First-principles data

Ca3Zn3Te2O12 (Ia-3d), Sb on Te's site, in the growth that favours it most; r2SCAN with HSE06 band edges (remark: further charges may be stable); defect formation energy at the valence band maximum (q = +1) 1.67 eV; defect formation energy at the valence band maximum (q = 0) 1.43 eV; defect formation energy at the valence band maximum (q = -1) 2.62 eV
NpSr₂K₂O₆ (C2/m); r2SCAN+U; Np-projected spin moment magnitude from a calculation with spin-orbit coupling 0.99 Bohr magnetons; total spin moment (SOC included) 0.95 μB per formula unit
C₁₁H₁₀Cl₂N₄OZn (Fdd2); r2SCAN + SOC; VB spin splitting 0.00 meV; conduction-electron spin splitting 0.00 meV
Ag₂MgSiTe₄ (I4̄2m), -1% [110] uniaxial strain; HSE; calculated minimum direct energy gap 1.407 eV; harmonic average of the effective mass of holes over crystal directions 0.314 mₑ; strain energy 0.445 meV/atom; σ (uniaxial, tension positive) -0.433 GPa
Sc3Si5 on N-terminated diamond(110); r2SCAN with HSE06 band edges (remark: this method failed its lab check); n-SBH 2.16 eV; p-SBH 3.14 eV
eta-Fe₃W₃N; r2SCAN + SOC; m_orb(W) for M ∥ a -0.011 Bohr magnetons; m_orb(N) for M ∥ a 0.002 Bohr magnetons
Cd3Tl2Sb3 (C2/m); r2SCAN+rVV10; C46 4.5 GPa
InRh₈La₃ (R3m); r²SCAN; 5d-projected local density of states at the Fermi level per eV per lanthanum atom 0.51; 4f-projected local density of states at the Fermi level per eV per lanthanum atom 0.082; 4d-projected local density of states at the Fermi level per eV per rhodium atom 1.01; 5s-projected local density of states at the Fermi level per eV per indium atom 0.50; 5p-projected local density of states at the Fermi level per eV per indium atom 0.21
IrCaCsCl₆ (P312); HSE; calculated minimum direct band gap 3.88 eV; calculated E_g (with SOC) 3.64 eV; calculated min. direct gap (incl. SOC) 3.64 eV
SnAl₂Se₂S₂ (C2/c); GGA-PBEsol; calculated minimum direct band gap 1.75 eV
La2Ni2Zn (Immm); r²SCAN; total magnetic moment per atom 0.00 μB per atom
Cu₂PtY₆ (Immm); r²SCAN; nearest-neighbour Cu–Cu distance 2.29 Å; minimum Y–Cu interatomic distance 2.78 Å; minimum Y–Pt interatomic distance 2.95 Å
GaMg₂CuS₄ (I4̄2m); r²SCAN; root mean square atomic displacement (Cu, ∥ c, 298 K) 0.140 Å; rms thermal displacement of Cu atoms normal to the c axis at 298 K 0.127 Å; root mean square atomic displacement (Mg, ∥ c, 298 K) 0.107 Å; rms thermal displacement of Mg atoms normal to the c axis at 298 K 0.108 Å; root mean square atomic displacement (Ga, ∥ c, 298 K) 0.094 Å; rms thermal displacement of Ga atoms normal to the c axis at 298 K 0.096 Å
MgAlH5 (C2221); r²SCAN; average volume per atom 8.9 Å3/atom
Pd₄Ba₂Ge₃Sb (P4̄m2); r²SCAN; interband contribution to ε_2 at 0.5 eV 59; interband contribution to ε_2 at 0.75 eV 39; interband contribution to ε_2 at 1 eV 35; interband contribution to ε_2 at 1.25 eV 31; interband contribution to ε_2 at 1.5 eV 22; interband contribution to ε_2 at 2 eV 13
γ-germanium nitride (111) (Fd3̄m), a half layer of Ge termination above Ge and 4 N; r²SCAN; calculated surface bandgap E_g 0.00 eV
pyrochlore Ru₂Lu₂O₇; r²SCAN; K/μ 2.18; longitudinal acoustic velocity 6.33 km/s; S-wave velocity V_S 3.38 km/s; Debye velocity 3.77 km/s; θ_D 497 K; minimum lattice thermal conductivity 1.4 W/(m·K)
matlockite-type SrClF (P4/nmm); r²SCAN; average self-force constant of Sr 103 N/m; average self-force constant of Cl 52 N/m; average self-force constant of F 79 N/m
amorphous In91Mg9 oxide; r2SCAN+rVV10 (remark: a learned potential made the glass; this method failed its lab check; its conductivities tend to be low); diffuson thermal conductivity (Allen-Feldman) at room temperature 0.805 W/(m·K); thermal diffusivity D at room temperature 0.320 mm²/s
AuBi2Sb2 (C2/m); r2SCAN+rVV10; ρλ figure of merit along the worst transport axis 11.4 ×10⁻¹⁶ Ω m²
6H-ZnS (P63mc); r²SCAN; mean CLTE (1000 K) 8.3 ppm/°C; mean CLTE (1300 K) 8.3 ppm/°C
VTi₂O₆ (Pnnm); CHGNet 0.3.0 (machine-learned potential); bulk modulus 106 GPa
Pt₉Fe₇ (I4/mmm); HSE (remark: not the ground state); average volume per atom 14.6 Å3/atom
NaCl-type strontium oxide, -1.6% [111] uniaxial strain; GGA-PBEsol; average volume per atom 16.8 Å3/atom; vs experimental value: unstrained SrO (Fm-3m): volume 17.01 Å³/atom (diffraction)
TmPS (Pnma), at 300 K; r²SCAN; lattice contribution to the thermal conductivity along a within one grain of size 100 nm 5.7 W/(m·K); lattice thermal conductivity κ_L of an individual 100 nm crystallite along the b axis 6.1 W/(m·K); intragrain lattice thermal conductivity along c for a grain size of 100 nm 1.8 W/(m·K)
Cs2ZnI4 (Pnma); HSE; calculated minimum direct band gap 4.37 eV; calculated E_g (with SOC) 4.10 eV; calculated min. direct gap (incl. SOC) 4.10 eV
Ni₁₂LaB₆ (Cmc2₁); r²SCAN; zz component of the La electric-field-gradient tensor in its principal axis system -4.96 ×10²¹ V/m²; EFG asymmetry parameter η at the La site 0.59; magnitude of the La quadrupole coupling constant 24.7 MHz; highest ν_NQR(La) 5.11 MHz
zincblende SiGe, Sb–Ga defect pair (SbSi–GaSi), ordered alloy; HSE; net spin magnetic moment m_s at defect charge 0 0 Bohr magnetons
SnIn₂Sr₈ (Immm); r²SCAN; 4d-projected local density of states at the Fermi level per eV per strontium atom 0.35; 5s-projected local density of states at the Fermi level per eV per indium atom 0.010; 5p-projected local density of states at the Fermi level per eV per indium atom 0.14; 5s-projected local density of states at the Fermi level per eV per tin atom 0.005; 5p-projected local density of states at the Fermi level per eV per tin atom 0.079
Nd₃Si₂O₈Cl (C2/c); r²SCAN; square root of the per-axis mean-square displacement (MSD) of Nd at 298 K 0.072 Å; square root of the per-axis mean-square displacement (MSD) of Si at 298 K 0.066 Å; square root of the per-axis mean-square displacement (MSD) of O at 298 K 0.086 Å; square root of the per-axis mean-square displacement (MSD) of Cl at 298 K 0.160 Å
HfRh6Sb (P4/mmm); r²SCAN; ħω_p 4.38 eV; Fermi-surface rms average of v_F 4.43 ×10⁵ m/s; ρ_0 × λ 12.1 ×10⁻¹⁶ Ω m²; smallest intraband plasma frequency 4.17 eV; maximum plasma frequency 4.77 eV; figure of merit ρλ along the optimal transport axis 10.3 ×10⁻¹⁶ Ω m²
In₂Rh (Fm3̄m); PET-MAD-S 1.6 (machine-learned potential); average volume per atom 21.1 Å3/atom